Simulation summary

Q: What does GGA-PBEsol give for a Cu-for-Co substitution (Cu$_{Co}$) in cubic TiNbMoCo (F$\bar{4}$3m, No. 216) (1/8 substitution)?
A: The unit cell dimension a is 6.155 angstrom, the doped-site bond distance d$_{avg}$, averaged over the 8 nearest neighbours is 2.687 angstrom and the relative change in mean atomic volume is 0.601 %.

Task: estimate the r2SCAN meta-GGA result for monoclinic CdMg$_{3}$ZnS$_{2}$Te$_{3}$ (Cm, No. 8) ((001) biaxial strain, ε = -2.4%).
Answer: unit cell dimension a 14.03 angstrom, b 4.210 angstrom, lattice constant c 10.64 angstrom, crystallographic density D$_{x}$ 4.173 g cm⁻³, ⟨d$_{NN}$⟩ 2.515 angstrom and shortest Te–X distance (X in the first shell) 2.630 angstrom

Task: estimate the HSE06 hybrid DFT result for I substituting for S (site 2 of 2) in K2CdSnS4 (C2) (6.25% I).
Answer: unit cell dimension a 9.947 angstrom, b 9.283 angstrom, lattice constant c 7.138 angstrom, doped-site bond distance d$_{avg}$, averaged over the 2 nearest neighbours 3.072 angstrom and relative change in mean atomic volume 3.298 %

Task: estimate the r2SCAN meta-GGA result for Hf substituting for K in KNbO3 (Pm) (1 in 6).
Answer: unit cell dimension a 4.012 angstrom, b 3.999 angstrom, lattice constant c 4.017 angstrom and relative change in mean atomic volume -0.971 %

Q: What does revTPSS give for MnAl2O4 spinel (Fd-3m)?
A: The unit cell dimension a is 8.223 angstrom.
In the lab, it shows a = 8.202 Å (spinel).

Task: estimate the HSE06+D3 result for C4H5N3O2 (P1) (at 6 GPa).
Answer: unit cell dimension a 3.481 angstrom, b 5.330 angstrom, lattice constant c 6.005 angstrom, crystallographic density D$_{x}$ 1.959 g cm⁻³, ⟨d$_{NN}$⟩ 1.166 angstrom and shortest C–X distance (X in the first shell) 1.074 angstrom
When C4H5N3O2 (P1) is measured, a = 3.898, b = 5.723, c = 6.267 Å (single crystal, 104.8 K, single-crystal X-ray diffraction, on the paper's own axes).

Task: estimate the r²SCAN+rVV10 result for monoclinic Mg$_{2}$MnIBr$_{5}$ (Cm, No. 8) (ferromagnetic).
Answer: unit cell dimension a 6.718 angstrom, b 11.67 angstrom, lattice constant c 6.436 angstrom, crystallographic density D$_{x}$ 4.147 g cm⁻³, ⟨d$_{NN}$⟩ 2.684 angstrom and β (conventional cell) 90.11 deg

Task: estimate the HSE06 hybrid DFT result for cubic cesium sodium iron chloride.
Answer: unit cell dimension a 10.45 angstrom, crystallographic density D$_{x}$ 3.247 g cm⁻³, ⟨d$_{NN}$⟩ 2.703 angstrom, shortest Cs–X distance (X in the first shell) 3.700 angstrom and maximum distance from Cs to its first-shell neighbors 3.700 angstrom
When it is measured, a = 10.34 Å (295 K, powder X-ray diffraction).

Task: estimate the r²SCAN+rVV10 result for trigonal HfVS$_{3}$Te (P3m1, No. 156) ((0001) biaxial strain, ε = +1.5%).
Answer: unit cell dimension a 3.623 angstrom, lattice constant c 12.18 angstrom, crystallographic density D$_{x}$ 5.436 g cm⁻³, ⟨d$_{NN}$⟩ 2.521 angstrom, shortest Te–X distance (X in the first shell) 2.796 angstrom and maximum distance from Te to its first-shell neighbors 2.796 angstrom

Task: estimate the HSE06 hybrid DFT result for orthorhombic Cs$_{2}$HgSn$_{3}$S$_{8}$ (P2$_{1}$2$_{1}$2$_{1}$, No. 19).
Answer: unit cell dimension a 7.869 angstrom, b 13.431 angstrom and lattice constant c 18.136 angstrom
Experiment gives it a = 7.667, b = 12.341, c = 17.901 Å (293 K, diffraction, on the paper's own axes).

Q: What does r²SCANh give for rhombohedral Zn$_{2}$In$_{2}$S$_{5}$ (R3m, No. 160)?
A: The unit cell dimension a is 3.880 angstrom and the lattice constant c is 45.679 angstrom.
As measured, it has a = 3.85, c = 46.27 Å (IIIa, 300 K).

Task: estimate the r2SCAN meta-GGA result for a Pb-for-Nb substitution (Pb$_{Nb}$) in 211 MAX phase Nb$_{2}$AlC (1/16 substitution).
Answer: unit cell dimension a 3.114 angstrom, lattice constant c 14.18 angstrom, doped-site bond distance d$_{avg}$, averaged over the 3 nearest neighbours 2.709 angstrom and relative change in mean atomic volume 2.236 %

Task: estimate the B3LYP result for hexagonal calcium zinc oxysulfide (P6$_{3}$mc, No. 186).
Answer: unit cell dimension a 3.791 angstrom and lattice constant c 11.592 angstrom
In experiments on CaZnOS (P63mc), a = 3.755 Å (hexagonal).

Task: estimate the rev-vdW-DF2 result for L12 ScPt$_{3}$.
Answer: unit cell dimension a 3.982 angstrom
In experiments on it, a = 3.954 Å (diffraction).

Task: estimate the r2SCAN meta-GGA result for a Rb-for-Ba substitution (Rb$_{Ba}$) in tetragonal BaAg$_{2}$BiAs (P4/nmm, No. 129) (1/8 substitution).
Answer: unit cell dimension a 4.734 angstrom, lattice constant c 11.75 angstrom, doped-site bond distance d$_{avg}$, averaged over the 17 nearest neighbours 3.712 angstrom and relative change in mean atomic volume 0.102 %

Task: estimate the r²SCAN+D3(BJ) result for W4Se5Te3 (P3m1).
Answer: unit cell dimension a 3.385 angstrom, lattice constant c 26.95 angstrom, crystallographic density D$_{x}$ 9.396 g cm⁻³ and ⟨d$_{NN}$⟩ 2.583 angstrom

Task: estimate the HSE06 hybrid DFT result for tetragonal Pb$_{4}$SnS$_{3}$Se$_{2}$ (I4/mmm, No. 139) (ε_[110] = +2%, uniaxial).
Answer: unit cell dimension a 4.298 angstrom, lattice constant c 30.05 angstrom, crystallographic density D$_{x}$ 7.191 g cm⁻³, ⟨d$_{NN}$⟩ 2.945 angstrom, shortest Sn–X distance (X in the first shell) 2.966 angstrom and maximum distance from Sn to its first-shell neighbors 3.072 angstrom

Q: What does r2SCAN meta-GGA give for tetragonal Au$_{2}$Ag (I4/mmm, No. 139)?
A: The unit cell dimension a is 2.882 angstrom and the lattice constant c is 12.59 angstrom.

Task: estimate the r2SCAN meta-GGA result for rhombohedral Sc$_{4}$RhAu$_{2}$Ga (R$\bar{3}$m, No. 166) (at 1.5 GPa).
Answer: unit cell dimension a 4.712 angstrom, lattice constant c 22.97 angstrom, crystallographic density D$_{x}$ 8.418 g cm⁻³, ⟨d$_{NN}$⟩ 2.818 angstrom, shortest Au–X distance (X in the first shell) 2.815 angstrom and maximum distance from Au to its first-shell neighbors 3.398 angstrom

Q: What does r2SCAN meta-GGA give for tetragonal ScPdAg (I4mm, No. 107)?
A: The unit cell dimension a is 3.447 angstrom and the lattice constant c is 8.918 angstrom.

Task: estimate the r2SCAN meta-GGA result for tetragonal HfTiNbAu (P4mm, No. 99).
Answer: unit cell dimension a 3.345 angstrom, lattice constant c 6.528 angstrom, crystallographic density D$_{x}$ 11.74 g cm⁻³ and ⟨d$_{NN}$⟩ 2.843 angstrom

Task: estimate the r2SCAN meta-GGA result for trigonal SrMgAg$_{2}$In$_{2}$ (P$\bar{3}$m1, No. 164).
Answer: unit cell dimension a 4.757 angstrom, lattice constant c 7.615 angstrom, crystallographic density D$_{x}$ 6.200 g cm⁻³, ⟨d$_{NN}$⟩ 2.936 angstrom, shortest Ag–X distance (X in the first shell) 2.762 angstrom and maximum distance from Ag to its first-shell neighbors 3.048 angstrom

Task: estimate the r2SCAN meta-GGA result for Ag2GeTe2S (Cmc21).
Answer: unit cell dimension a 13.21 angstrom, b 7.403 angstrom, lattice constant c 6.861 angstrom, crystallographic density D$_{x}$ 5.698 g cm⁻³ and ⟨d$_{NN}$⟩ 2.471 angstrom

Task: estimate the r2SCAN meta-GGA result for monoclinic Ti$_{3}$C$_{2}$O (C2/m, No. 12).
Answer: unit cell dimension a 5.275 angstrom, b 9.125 angstrom, lattice constant c 5.298 angstrom, crystallographic density D$_{x}$ 5.073 g cm⁻³, ⟨d$_{NN}$⟩ 2.116 angstrom and β (conventional cell) 109.5 deg

Q: What does r²SCANh give for rhombohedral dipotassium magnesium dicarbonate (R$\bar{3}$m, No. 166)?
A: The unit cell dimension a is 5.139 angstrom and the lattice constant c is 17.194 angstrom.
When it is measured, a = 5.155, c = 17.31 Å (298 K, synchrotron powder XRD).

Task: estimate the HSE06 hybrid DFT result for Mg3P2 (C2/m) (-2.4% biaxial strain in the (001) plane).
Answer: unit cell dimension a 15.34 angstrom, b 3.891 angstrom, lattice constant c 9.770 angstrom, crystallographic density D$_{x}$ 2.338 g cm⁻³, ⟨d$_{NN}$⟩ 2.507 angstrom and shortest Mg–X distance (X in the first shell) 2.428 angstrom
In experiments on unstrained Mg3P2 (Ia-3), the density is 2.05 g/cm³.

Q: What does r2SCAN meta-GGA give for monoclinic TlAsSe2 (P2_1/c)?
A: The unit cell dimension a is 6.363 angstrom, the b is 24.209 angstrom, the lattice constant c is 12.725 angstrom and the unit-cell angle β is 108.54 deg.

Q: What does r²SCAN+D4 give for alpha-samarium metal (R$\bar{3}$m, No. 166)?
A: The unit cell dimension a is 3.668 angstrom and the lattice constant c is 26.363 angstrom.
As measured, it has a = 3.621, c = 26.25 Å (α-Sm (rhombohedral), 298 K, hexagonal cell).

Task: estimate the GGA-PBEsol result for monoclinic Cs$_{2}$NH$_{5}$ (Cm, No. 8).
Answer: unit cell dimension a 10.25 angstrom, b 4.376 angstrom, lattice constant c 7.022 angstrom, crystallographic density D$_{x}$ 3.032 g cm⁻³, ⟨d$_{NN}$⟩ 1.742 angstrom and β (conventional cell) 97.89 deg

Task: estimate the DFT-LDA result for 1T-titanium(IV) selenide.
Answer: unit cell dimension a 3.439 angstrom and lattice constant c 5.798 angstrom
In experiments on it, a = 3.548, c = 5.988 Å (trigonal C6, 298 K).

Task: estimate the r2SCAN meta-GGA result for orthorhombic Ga$_{3}$AlSb$_{4}$ (Amm2, No. 38).
Answer: unit cell dimension a 4.351 angstrom, b 8.693 angstrom and lattice constant c 12.28 angstrom

Task: estimate the r2SCAN meta-GGA result for tetragonal BaTi$_{2}$SnO$_{6}$ (P4/mmm, No. 123).
Answer: unit cell dimension a 3.962 angstrom, lattice constant c 7.907 angstrom, crystallographic density D$_{x}$ 5.989 g cm⁻³ and ⟨d$_{NN}$⟩ 2.133 angstrom